Computed values

Within DFT-r2SCAN, a (100) slab of As<sub>4</sub>Rb<sub>2</sub>Zn<sub>5</sub> in Cmcm is found to have a surface energy of 0.36 J/m2. the YIn–GaN (0001) interface was studied in r2SCAN with HSE06 band edges (remark: this method failed its lab check), where its electron barrier equals 1.07 eV and its hole barrier equals 2.08 eV. Within DFT-r2SCAN, a random substitutional alloy of Sc<sub>0.5</sub>Cr<sub>0.5</sub>N in Fm-3m is found to have a mean sizes of spin moments in atomic spheres (Cr) of 2.36 μB. Within MACE-MPA-0 (machine-learned potential), Ruddlesden–Popper O<sub>7</sub>Ru<sub>2</sub>Sr<sub>3</sub> in I4/mmm (+1% (110) biaxial strain) is found to have an energy relative to the unstrained cell of 1.733 meV/atom and a mean in-plane stress, positive in tension of 2.044 GPa. AsFe<sub>4</sub>GeLa<sub>8</sub>N<sub>12</sub>P<sub>2</sub>Ti<sub>4</sub> in Pmm2 was studied in DFT-r2SCAN, where its shear modulus equals 67 GPa and its Young's modulus equals 169 GPa. Na<sub>4</sub>O<sub>6</sub>SbSc in C2 was studied in DFT-r2SCAN, where its rms displacement at 298 K (Na, a) equals 0.109 Å, its rms displacement at 298 K (Na, b) equals 0.098 Å, its rms displacement at 298 K (Na, c) equals 0.103 Å, its rms displacement at 298 K (Sc, a) equals 0.063 Å, its rms displacement at 298 K (Sc, b) equals 0.063 Å and its rms displacement at 298 K (Sc, c) equals 0.074 Å. Within r2SCAN+rVV10 with HSE06 band edges, substitutional N on the Se site (NSe) in ordered Mg<sub>0.5</sub>Zn<sub>0.5</sub>Se in Pmn2<sub>1</sub> (2a (0, 0.87, 0.24)) (remark: further charges may be stable) is found to have a transition level above valence band (0/-1) of 0.47 eV and a transition level below conduction band (0/-1) of 2.51 eV. A (100) slab of Fe<sub>5</sub>Mn<sub>2</sub> in P-1 (8.7 Å thick film) was studied in DFT-HSE06, where its net moment equals 3.30 μB/atom. Within r2SCAN+rVV10, a film of Sb (0001) on C-ended WC (0001) is found to have a work of separation of 1.65 J/m², a work of adhesion (at most twice the metal's surface energy) of 0.60 J/m², a contact angle of 0 degrees and a spacing of 1.69 Å. Ga<sub>2</sub>Sb<sub>2</sub>Sr in R-3m was studied in r2SCAN+rVV10, where its volume equals 29.1 Å³/atom. BeCo<sub>3</sub>Ge<sub>3</sub>Ni<sub>2</sub> in P3m1 was studied in DFT-r2SCAN, where its energy of formation equals -0.05 eV/atom. Within r2SCAN+rVV10, Br<sub>3</sub>Co in C2/m (at the lattice parameters of RhBr<sub>3</sub>) is found to have a lowest optical phonon at the zone centre (negative if imaginary) of 79.00 cm⁻¹. Within r2SCAN+rVV10, AsNb<sub>2</sub>S<sub>10</sub> in P2<sub>1</sub>2<sub>1</sub>2 is found to have a layer thickness between outermost nuclei of 8.63 Å, a layer spacing in the crystal of 7.20 Å and a shortest contact between layers of 3.12 Å. CoNd₂O₁₄S₂Te₂(0 1 0) surface in P-1 (terminated by O over O and O) was studied in r2SCAN+U, where its outer atoms move out from slab middle (O) equals -0.12 Å. SmAuBi2 in P4/nmm was studied in r2SCAN+rVV10, where its states at the Fermi level equals 0.32 per eV per atom. Sr4PtCu3 in Pmm2 was studied in DFT-r2SCAN, where its permittivity at 633 nm (ε1) equals -5.0 and its permittivity at 633 nm (ε2) equals 13. Sc5IrGa4 in P4/mmm was studied in DFT-r2SCAN, where its states at Fermi level with spin-orbit coupling equals 0.45 per eV per atom. RbSb<sub>2</sub>Te<sub>4</sub> in P-1 was studied in r2SCAN+rVV10, where its energy above hull equals 0.0 meV/atom, its cohesive energy equals 2.75 eV/atom, its density equals 5.56 g/cm³ and its formation energy with spin-orbit coupling equals -0.394 eV/atom. C<sub>13</sub>H<sub>8</sub>BrI<sub>2</sub>NO in P-1 was studied in r2SCAN+rVV10, where its electrons per atom (filled shells, N 2p) equals 3.5, its band centre from the valence band top (filled shells, N 2p) equals -4.44 eV, its electrons per atom (filled shells, I 5p) equals 4.9, its band centre from the valence band top (filled shells, I 5p) equals -1.93 eV, its electrons per atom (filled shells, Br 4p) equals 5.0 and its band centre from the valence band top (filled shells, Br 4p) equals -2.69 eV. Within r2SCAN+rVV10, Cl<sub>4</sub>Cs<sub>2</sub>Mg in Pnma is found to have an electrons per atom (filled shells, Cs 5p) of 6.0, a band centre from the valence band top (filled shells, Cs 5p) of -5.76 eV, an electrons per atom (filled shells, Cl 3p) of 5.8 and a band centre from the valence band top (filled shells, Cl 3p) of -0.79 eV. Experiment gives ZrCl2 (R3m) a volume of 21.33 Å³/atom (diffraction). Within r2SCAN+D3, 3R-ZrCl2 in R3m is found to have a volume of 21.4 Å³/atom. LaCoIn in C2/m was studied in DFT-r2SCAN, where its nearest neighbours (La–Co) equals 2.37 Å and its nearest neighbours (Co–In) equals 2.68 Å. Within DFT-r2SCAN, NiPdSi<sub>2</sub>Y in I-4m2 is found to have a reflectance (450 nm) of 40 %, a reflectance (550 nm) of 42 %, a reflectance (633 nm) of 52 % and a reflectance (650 nm) of 54 %. Mn<sub>4</sub>PaS<sub>8</sub>Sn in R3m was studied in DFT-r2SCAN, where its site moments (Pa) equals -0.03 μB and its site moments (Sn) equals -0.04 μB. The Ge-Y pair (GeAl–YAl) in AlN was studied in DFT-HSE06 (remark: the host may rearrange around Ge_Al–Y_Al(-2); some electrons of Ge_Al–Y_Al(-2) may be the host's own; a lower state of Ge_Al–Y_Al(-2) may be missing), where its binding energy (positive if they attract) (Ge_Al(-1) + Y_Al(0) + e⁻ → Ge_Al–Y_Al(-2)) equals 0.41 eV. Within DFT-HSE06, AgB<sub>2</sub>LiS<sub>4</sub> in I-4 (strained +2.25% in shear between [110] and [001]) is found to have a theoretical band gap of 3.04 eV. Within DFT-r2SCAN, AlLaRu in Pnma is found to have a resistivity times mean free path along worst axis of 37.8 ×10⁻¹⁶ Ω m². amorphous Si60H27N13 at 1.966 g/cm³ was studied in r2SCAN+rVV10 (remark: a learned potential made the glass), where its electronic dielectric constant equals 8.97 and its static dielectric constant equals 11.0. WC (10-11)/Nb<sub>2</sub>GaC (0001) was studied in r2SCAN+rVV10, where its work of separation equals 5.45 J/m², its shortest distance across equals 2.33 Å and its contact potential equals -0.51 eV. Within DFT-r2SCAN, CaZrO3 in Cmcm is found to have a bulk over shear modulus of 2.07, a longitudinal sound speed of 7.17 km/s, a transverse sound speed of 3.89 km/s, a mean sound speed of 4.34 km/s, a Debye temperature of 555 K and a minimum lattice thermal conductivity of 1.5 W/(m K). SrGd<sub>2</sub>O<sub>4</sub> (001)/CaO (100) was studied in r2SCAN+rVV10, where its work of separation equals 1.23 J/m², its shortest distance across equals 2.36 Å and its interface dipole equals 0.854 eV. germanium-antimony-tellurium-sulfur glass (13 at.% Ge, 21 at.% Sb, 58.1 at.% Te and 7.9 at.% S) was studied in a learned potential, where its density equals 5.514 g/cm³, its number density equals 29.740 atoms/nm³ and its mean coordination equals 2.867.